Simulation summary

crystal & space group & system & theory & remark & result & lab value \\
\hline
cubic intermetallic YHg & Pm-3m & - & PET-OMAD-S (machine-learned potential) & - & shear modulus (Hill average) 26.66 GPa; Young's modulus (Hill average) 70.63 GPa; elastic constant C11 90.44 GPa; elastic constant C12 55.45 GPa; elastic constant C44 35.36 GPa; highest zone-centre vibration of the computed cell 146.8 cm⁻¹ & - \\
rock-salt tantalum carbide & Fm-3m & biaxially strained by +0.8% in the (001) plane & r2SCAN & - & lowest optical phonon at the zone centre (negative if imaginary) 512.9 cm⁻¹ & - \\
BC8 tin & - & - & PBE & - & volume 33.8 Å³ per atom & Sn (I41/amd): volume 27.06 Å³/atom (298 K, diffraction) \\
orthorhombic intermetallic Pd2HgPb2Bi & Fmm2 & - & r2SCAN & - & density 12.58 g/cm³; energy above competing phases 32 meV/atom; cohesive energy 2.95 eV/atom; states at Fermi level 0.37 per eV per atom & - \\
MnCo2B4 & Immm & - & r2SCAN & - & spin polarisation of the current 0.0 %; lowest plasma frequency of any direction 2.39 eV; highest plasma frequency of any direction 3.29 eV; resistivity times mean free path 18.7 10⁻¹⁶ Ω m²; resistivity times mean free path, along the best axis 14.5 10⁻¹⁶ Ω m²; resistivity times mean free path, along the worst axis 26.6 10⁻¹⁶ Ω m² & - \\
α-quartz silica & - & - & PET-OMat-S (machine-learned potential) & - & mean lattice thermal conductivity at 300 K 5.569 W/(m K); lattice thermal conductivity across the c axis at 300 K 4.357 W/(m K); lattice thermal conductivity along the c axis at 300 K 7.991 W/(m K); mean lattice thermal conductivity at 300 K with a single isotope of each element 5.581 W/(m K) & thermal conductivity 7.6 W/(m K) (quartz, 293 K), thermal conductivity 6.5 W/(m K) (α-quartz, single crystal, in the basal plane), thermal conductivity 11 W/(m K) (quartz, single crystal, along c, 273 to 290 K) \\
trigonal Li4Mg2ON2 & P-3m1 & gap: HSE06, wavelength: 589, thickness: 500 & r²SCAN with independent particles and HSE06's gap & - & electronic permittivity by independent particles 3.71 & - \\
tetragonal LaLiSi3 (lanthanum lithium silicide) & I4mm & - & r2SCAN & without LO-TO splitting & highest zone-center phonon 474 cm⁻¹ & - \\
β′-AuZn & - & - & PBEsol & - & density of states within about 0.2 eV of the Fermi level 0.237 states/eV per atom; mean Fermi velocity 14.52 10⁵ m/s; shear modulus (Hill average) 22.54 GPa; Young's modulus (Hill average) 64.23 GPa; elastic constant C11 148.0 GPa; elastic constant C12 140.3 GPa & C11 147.4 GPa (single crystal, experiment), C12 133.9 GPa (single crystal, experiment) \\
cubic intermetallic La3Sn & Pm-3m & - & r²SCAN+rVV10 & - & field gradient Vzz at La 14.67 10²¹ V/m²; frequency of ¹³⁹La's highest NQR line 15.66 MHz & - \\
trigonal Li3BiBr3Cl3 & P31m & - & r2SCAN & - & static dielectric constant 6.8 & - \\
triclinic Cu3NiO4 (copper nickel oxide) & P-1 & - & r2SCAN & - & largest atomic moment 1.55 μB; magnetisation 0.15 T & - \\